* CaGa2Pt4 (P42/mnm): r2SCAN meta-GGA real part of the dielectric constant at a wavelength of 633 nm 3.5, Im(ε) at 633 nm 20
* ZrRuIrAl (F-43m): r2SCAN + spin-orbit coupling electronic band gap at the r2SCAN+SOC level 0.17 eV
* kagome iron monostannide (P6/mmm), (10-11) slab, terminated by a half-occupied layer of Fe over Sn: r2SCAN meta-GGA displacement of surface iron atoms away from the middle of the slab -0.20 Å
* FeSb2Zr6 (P-62m): r2SCAN meta-GGA theoretical band-gap energy (incl. SOC) 0.00 eV
* AcF6Fr2Na (Fm-3m): r2SCAN meta-GGA DOS effective mass m_d* of the conduction band 0.40 m_0, CB effective density of states at 300 K 6.3e+18 per cm³, energy difference between the first and second conduction bands 1.66 eV, m_h* 13 m_0, density of states effective mass of holes 34 m_0, effective valence band density of states (300 K) 5e+21 per cm³
* Li4O6RhSi (C2): HSE06 hybrid DFT theoretical E_g 1.48 eV
* CdGd4Ru (F-43m): r2SCAN meta-GGA EFG tensor eigenvalue V_zz for Ru 6.21 ×10²¹ V/m², asymmetry parameter of the electric field gradient at Ru 0.00, absolute value of the nuclear quadrupole coupling constant of ruthenium 69.1 MHz, highest nuclear quadrupole resonance frequency of ruthenium 20.7 MHz, EFG tensor eigenvalue V_zz for Cd -1.72 ×10²¹ V/m², asymmetry parameter of the electric field gradient at Cd 0.00
* Y6GeC2S3 (C2/m): r2SCAN meta-GGA second-order elastic constant C11 187 GPa, second-order elastic constant C12 36.1 GPa, second-order elastic constant C13 49.1 GPa, second-order elastic constant C22 177 GPa, second-order elastic constant C23 71.2 GPa, second-order elastic constant C33 171 GPa
* erbium vanadate (ErVO4) (I41/a), at T = 300 K: r2SCAN meta-GGA cubic anharmonic force as a percentage of the harmonic force at classical thermal displacements 14, % of heat-carrying phonon scattering from 4ph processes 3, coherence contribution to lattice thermal conductivity in percent 5
* ordered MgS0.5Se0.25Te0.25 (P3m1): DFT (PBEsol) m_h* (harmonic average over directions) 0.483 m_0
* berndtite (stannic sulfide) (P-3m1), antisite S on the Sn sublattice (SSn), growth conditions most conducive to defect formation: r2SCAN+rVV10 with HSE06 band edges (remark: further charges may be stable) formation energy (charge +2, Fermi level at VBM) 2.16 eV, formation energy (charge +1, Fermi level at VBM) 1.46 eV, formation energy (charge 0, Fermi level at VBM) 1.80 eV
* ordered Hg0.5Cd0.5Te (R3m): r2SCAN+rVV10 mean linear thermal expansivity at 100 K 2.0 ppm/°C, mean linear thermal expansivity at 200 K 3.8 ppm/°C, mean linear thermal expansivity at 300 K 4.1 ppm/°C, mean linear thermal expansivity at 400 K 4.3 ppm/°C, mean linear thermal expansivity at 500 K 4.4 ppm/°C, mean linear thermal expansivity at 700 K 4.4 ppm/°C
* KSe2Sm (R-3m): r2SCAN+rVV10 shear modulus G 26.2 GPa, elastic modulus 64.7 GPa, Poisson ratio (ν) 0.23, volumetric mass density 4.87 g/cm3, bulk modulus under hydrostatic loading 40.2 GPa, elastic anisotropy (universal index) 0.66
* NbTa4V (C2/m): r2SCAN meta-GGA Fermi-level density of states 1.09 per eV per atom
* CsCl-type InRh: SCAN atomic volume 16.2 Å³/atom; vs measured: volume 16.32 Å³/atom (diffraction)
* rutile TiO2 (P42/mnm), holes: r2SCAN + spin-orbit coupling maximum power factor divided by relaxation time at 300 K 6.7 ×10¹⁰ W/(m K² s), maximum power factor divided by relaxation time at 600 K 17 ×10¹⁰ W/(m K² s), maximum power factor divided by relaxation time at 900 K 31 ×10¹⁰ W/(m K² s)
* Al10Ru2Yb (Cmcm): r2SCAN meta-GGA 5d-projected electron count per Yb site in the occupied bands 2.2, DOS-weighted average of E − E_F over occupied Yb 5d states -3.25 eV, 4f-projected electron count per Yb site in the occupied bands 13.7, DOS-weighted average of E − E_F over occupied Yb 4f states -0.37 eV, 4d-projected electron count per Ru site in the occupied bands 7.7, DOS-weighted average of E − E_F over occupied Ru 4d states -2.70 eV
* BeMgTe2 (I-42d): evGW0 from r2SCAN evGW0 direct band gap 3.69 eV
* Co2Pt5Rh5 (C2/m): r2SCAN meta-GGA shear modulus G 113 GPa, elastic modulus 294 GPa, Poisson ratio (ν) 0.30, volumetric mass density 15.8 g/cm3, bulk modulus under hydrostatic loading 244 GPa, elastic anisotropy (universal index) 0.43
* As2BaRb2Tl (Pmc21): r2SCAN+rVV10 Ba 5d contribution to N(E_F) in states per eV per Ba atom 0.12, Tl 6s contribution to N(E_F) in states per eV per Tl atom 0.24, Tl 6p contribution to N(E_F) in states per eV per Tl atom 0.18, As 4s contribution to N(E_F) in states per eV per As atom 0.023, As 4p contribution to N(E_F) in states per eV per As atom 0.43
* Tl2CuCl2F2 (Cmce): r2SCAN+rVV10 Cu–F nearest-neighbor distance 1.89 Å, Cu–Cl nearest-neighbor distance 2.31 Å, Tl–F nearest-neighbor distance 2.92 Å
* Ag2Ca3Si (P4/mmm): DFT (PBEsol) DOS within ~0.2 eV of E_F 0.485 states/eV per atom, Drude ħω_p (rms average over x, y and z) 5.392 eV, Drude ħω_p (ab-plane component) 5.914 eV, c-axis Drude plasma frequency 4.158 eV, ρ_0λ averaged over transport directions 12.89 10⁻¹⁶ Ω m², ρ_0λ within the basal plane 10.38 10⁻¹⁶ Ω m²
* I41/amd Sn(101) on Fd-3m YIr2(111), fit 2: r2SCAN+rVV10 work per unit area to separate the interface into two free surfaces 3.14 J m-2, shortest interfacial contact distance 2.55 Å, Φ(film) − Φ(substrate) 0.529 eV
* Rh2PdIn3 (P4/mmm): r2SCAN meta-GGA ρλ product along the least favorable axis 15.8 ×10⁻¹⁶ Ω m²
* rock-salt baria, N substituting for O (NO): r2SCAN with HSE06 band edges charge-state transition level (1-/0) referenced to the VBM 2.20 eV, charge-state transition level (1-/0) under the CBM 1.12 eV
* Al3Ru4Zr (P4/mmm): r2SCAN meta-GGA plasma frequency ω_p 4.91 eV, rms band velocity at the Fermi level 4.22 ×10⁵ m/s, ρ_0 × λ 9.35 ×10⁻¹⁶ Ω m², lowest free-carrier plasma energy 4.85 eV, ħω_p (max) 4.95 eV, figure of merit ρλ along the optimal transport axis 8.59 ×10⁻¹⁶ Ω m²
* Pnma NiSi(001) on I41/a CaWO4(001): r2SCAN+rVV10 shortest interfacial contact distance 1.72 Å, interface dipole (ID) 0.436 eV
* potassium cyanide (KCN) (Pmmn), (0 0 1) slab, 15.8 Å thick: r2SCAN meta-GGA surface ionization energy 6.71 eV
* K2NaFeF6 (Fm-3m): WC largest local magnetic moment (spin contribution) 3.907 μ_B
* Si(110)–Y2Au interface: r2SCAN with HSE06 band edges (remark: this method failed its lab check) n-type Schottky barrier 0.37 eV, p-type Schottky barrier 0.75 eV
* Cu3Ga4 (C2/m): r2SCAN meta-GGA Fermi-level density of states 0.33 per eV per atom
* Fe4Co3NiPt4 (Imm2): r2SCAN meta-GGA total magnetic moment per atom 1.67 μB/atom